First-principles data

PBEsol predicts that GaBAs2 in R3m, no. 160 (ε_[0001] = -1.5%, uniaxial) (remark: without LO-TO splitting) has a highest Γ-point phonon frequency of 655 cm^-1.
PBEsol gives diamond (carbon) (-0.8% (001) biaxial strain) (remark: without LO-TO splitting) a highest Γ-point phonon frequency of 1326 cm^-1. As measured, unstrained C (diamond, Fd-3m) has a highest zone-centre phonon of 1333 cm⁻¹ (single crystal, confocal micro-Raman).
PBEsol gives rock-salt sodium bromide in Fm-3m, no. 225 (remark: without LO-TO splitting) a highest Γ-point phonon frequency of 137 cm^-1. When NaBr (Fm-3m) is measured, the highest zone-centre phonon is 135 cm⁻¹ (film, far-infrared transmission).
PET-OMAD-S (machine-learned potential) predicts that rock-salt cadmium oxide (remark: without LO-TO splitting) has a highest Γ-point phonon frequency of 263 cm^-1. When CdO (Fm-3m) is measured, the highest zone-centre phonon is 262 cm⁻¹ (rocksalt, infrared measurements).
PBEsol gives Al3PSb2 in I-4m2, no. 119 (remark: without LO-TO splitting) a highest Γ-point phonon frequency of 380 cm^-1.
PBEsol gives Ti2IrAl in P4/mmm, no. 123 (remark: without LO-TO splitting) a highest Γ-point phonon frequency of 323 cm^-1.
PBEsol gives ordered Ge0.25Si0.75 in P3m1, no. 156 (remark: without LO-TO splitting) a highest Γ-point phonon frequency of 490 cm^-1. In experiments on Ge0.25Si0.75 (diamond-type random alloy, Fd-3m), the highest zone-centre phonon is 502 cm⁻¹ (film, 300 K, Raman scattering).
SevenNet-l3i5 (machine-learned potential) gives TiNbCo6 in P-6m2, no. 187 (remark: without LO-TO splitting) a highest Γ-point phonon frequency of 274 cm^-1.
PET-OMAD-S (machine-learned potential) gives rock-salt tantalum carbide in Fm-3m, no. 225 (under 10 GPa pressure) (remark: without LO-TO splitting) a highest Γ-point phonon frequency of 596 cm^-1.
r2SCAN predicts that rock-salt ScN in Fm-3m (+0.75% biaxial strain in the (001) plane) (remark: without LO-TO splitting) has a highest Γ-point phonon frequency of 317 cm^-1. Experimentally, ScN (Fm-3m) has a highest zone-centre phonon of 340.7 cm⁻¹ (film, spectroscopic ellipsometry).
PET-MAD-S 1.6 (machine-learned potential) gives BeHgS2 in P-4m2 (remark: without LO-TO splitting) a highest Γ-point phonon frequency of 545 cm^-1.
r²SCAN+rVV10 gives PbICl3 in C2/m, no. 12 (remark: without LO-TO splitting) a highest Γ-point phonon frequency of 278 cm^-1.
PBEsol gives BAlSb2 in P-4m2, no. 115 (remark: without LO-TO splitting) a highest Γ-point phonon frequency of 518 cm^-1.
PBEsol predicts that InAl2PAs2 in P3m1, no. 156 (ε_[1-100] = -2.25%, uniaxial) (remark: without LO-TO splitting) has a highest Γ-point phonon frequency of 416 cm^-1.
PBEsol gives ordered Ga0.5Al0.5P in P-4m2, no. 115 (remark: without LO-TO splitting) a highest Γ-point phonon frequency of 434 cm^-1.
PET-OMAD-S (machine-learned potential) gives hexagonal rhenium diboride in P6_3/mmc, no. 194 (remark: without LO-TO splitting) a highest Γ-point phonon frequency of 766 cm^-1.